Crystal & Space group & System & Theory & Remark & Result & lab value \\
\hline
triclinic BaSrYNbO$_{6}$ & #2 & electron transport & r²SCAN with spin–orbit coupling & - & peak thermoelectric power factor per relaxation time at 300 K 21 ×10¹⁰ W/(m K² s); peak thermoelectric power factor per relaxation time at 600 K 54 ×10¹⁰ W/(m K² s); peak thermoelectric power factor per relaxation time at 900 K 80 ×10¹⁰ W/(m K² s) & - \\
BaPbO2 & P21/c & - & r2SCAN & - & ⟨q$_{Bader}$⟩(Ba) 1.54 e; ⟨q$_{Bader}$⟩(Pb) 1.13 e; ⟨q$_{Bader}$⟩(O) -1.34 e & - \\
K3Mn2Br3Cl4 & Immm & - & r²SCAN+U+rVV10 shifted to the HSE06 gap & - & refractive index n along [100] at λ = 589 nm 1.75; n$_{b}$(589 nm) 1.79; n$_{c}$(589 nm) 1.77 & - \\
orthorhombic CrN & #63 & - & r2SCAN & - & energy above the ground-state hull 22 meV/atom; cohesion energy 4.98 eV per atom; volumetric mass density 6.20 g/cc & CrN (Fm-3m): density = 6.18 g/cm³ (X-ray); CrN (NaCl type, Fm-3m): cohesive energy = 5.14 eV per atom \\
LiNbO3-type MgSnO$_{3}$ & - & evaluated at temperature T = 300 K & r2SCAN & - & wavenumber below which modes carry 50% of the heat in a polycrystal with 100 nm grains 108 cm^-1; wavenumber below which modes carry 90% of the heat in a polycrystal with 100 nm grains 214 cm^-1 & - \\
monolayer GaTe on a Sc (10$\bar{1}$0) electrode & - & - & r²SCAN+rVV10 & the sheet didn't stay whole & unrelaxed work of separation W$_{sep}$ 4.563 J/m2; vertical distance between the monolayer and the surface 1.108 angstrom; WF of the contact 3.659 eV; change in vacuum level upon adsorption of the 2D material 1.037 eV & - \\
trigonal Mn$_{2}$SnO$_{6}$ & #162 & (10$\bar{1}$2) slab & r2SCAN & - & surface energy per unit area 1.50 J/m2 & - \\
tetragonal BaCuFeAmO$_{5}$ & #99 & - & HSE06 & - & maximum magnitude of the atomic-sphere moment μ(Am) 5.50 Bohr magnetons; maximum magnitude of the atomic-sphere moment μ(Fe) 3.75 Bohr magnetons; maximum magnitude of the atomic-sphere moment μ(Cu) 0.68 Bohr magnetons; maximum magnitude of the atomic-sphere moment μ(O) 0.23 Bohr magnetons & - \\
trigonal CdTc$_{2}$O$_{8}$ & #164 & - & r²SCAN+rVV10 & - & layer exfoliation energy 22.9 meV/Å²; per-atom exfoliation energy 68 meV/atom; ionisation energy of the monolayer 9.11 eV; monolayer electron affinity 5.06 eV & - \\
Fm-3m ScSe(100) on Fm-3m TiN(100) & - & - & r²SCAN+rVV10 & - & W$_{sep}$ 0.791 J/m2; minimum distance across the interface d$_{min}$ 2.23 angstrom; interfacial contact potential 0.443 eV & - \\
orthorhombic CaMn$_{2}$O$_{2}$(PO$_{4}$)$_{2}$ & #70 & - & r²SCAN+U & - & average spin moment per Mn atom including induced moments 3 Bohr magnetons & - \\
L21 Ni$_{2}$CuSn & - & - & LDA & - & average volume per atom 12.5 Å3/atom & volume = 13.05 Å³/atom (diffraction) \\
trigonal MoAlGe & #153 & (2$\bar{1}$$\bar{1}$1) slab & r2SCAN & - & surface energy per unit area 1.83 J/m2 & - \\
LiYAuGa & F-43m & - & WC & - & calculated band gap 0.00 eV & - \\
orthorhombic ordered BaSe$_{0.8}$S$_{0.2}$ & #71 & Ba vacancy ($\mathrm{V_{Ba}}$), 2a position with (x, y, z) = (0, 0, 0) & r²SCAN+rVV10 with HSE06 band edges & further charges may be stable & (+4/+2) defect level above the top of the valence band 0.07 eV; (+4/+2) defect level below the bottom of the conduction band 2.76 eV; (+2/-1) defect level above the top of the valence band 0.54 eV; (+2/-1) defect level below the bottom of the conduction band 2.29 eV; (-1/-2) defect level above the top of the valence band 0.83 eV; (-1/-2) defect level below the bottom of the conduction band 2.01 eV & - \\
RbBiCu2Cl6 & R-3 & - & r²SCAN+rVV10 & - & formation energy from the elements -1.17 eV per atom & - \\
MoSi2-type OsAl$_{2}$ & - & evaluated at temperature T = 300 K & r2SCAN & - & wavenumber below which modes carry 50% of the heat in a polycrystal with 100 nm grains 125 cm^-1; wavenumber below which modes carry 90% of the heat in a polycrystal with 100 nm grains 332 cm^-1 & - \\
orthorhombic AuAgSn$_{4}$ & #74 & - & PBEsol & doubtful: it relaxed to a cell whose proportions differ from the given one's by over 8% & mean density of states in a window of roughly ±0.4 eV centred on E$_{F}$ 0.466 states/eV per atom; energy per atom referenced to the P4/mmm atomic arrangement -0.104 meV/atom & - \\
orthorhombic Fe$_{5}$NiRh$_{3}$Ga & #38 & double counting: fixed, bands: pbesol, kelvin: 600 & PBEsol+DMFT at 600 K with a fixed double counting, paramagnetic & - & paramagnetic DMFT band gap 0.0 eV; largest long-lived local moment along one axis in paramagnetic DMFT 2.72 Bohr magnetons; largest single-axis instantaneous local moment from dynamical mean-field theory 2.89 Bohr magnetons & - \\
orthorhombic AlOCl & #29 & evaluated at temperature T = 300 K & r²SCAN+rVV10 & - & 3rd-order/2nd-order force ratio in percent for thermal displacements with classical statistics 16; percent of heat-carrying phonon scattering due to four-phonon processes 19; coherences' conductivity κ$_{C}$ as a percentage of total lattice thermal conductivity 3 & - \\
Y2GaSe & Cmcm & - & r2SCAN & - & perceptual lightness L* 69; CIE a* -1; CIELAB yellow-blue coordinate b* 7; CIELAB chroma 7 & - \\
triclinic AuInTeSe & #1 & - & PET-OMAD-S (machine-learned potential) & - & Voigt–Reuss–Hill shear modulus 11.30 GPa; polycrystalline Young's modulus (Hill) 29.53 GPa; maximum zone-centre phonon frequency ω$_{max}$ of the modelled cell 219.2 cm^-1; enthalpy of mixing ΔH$_{mix}$ from the P1 end members AuInTe$_{2}$ and AuInSe$_{2}$ 7.264 meV/atom; Poisson's ratio (Voigt–Reuss–Hill average) 0.307; longitudinal wave velocity of the polycrystalline aggregate 2.281 km s⁻¹ & - \\
rhombohedral In$_{4}$Al$_{3}$N$_{2}$Sb$_{5}$ & #160 & - & MACE-MPA-0 (machine-learned potential) & - & average volume per atom 27.1 Å3/atom & - \\
Ru2Si & Pnma & at 600 K & r2SCAN & - & median heat-carrier MFP 14 nm; median group velocity of heat-carrying phonons 3.0 km s⁻¹; median phonon lifetime (heat-carrying modes) 3.9 ps & - \\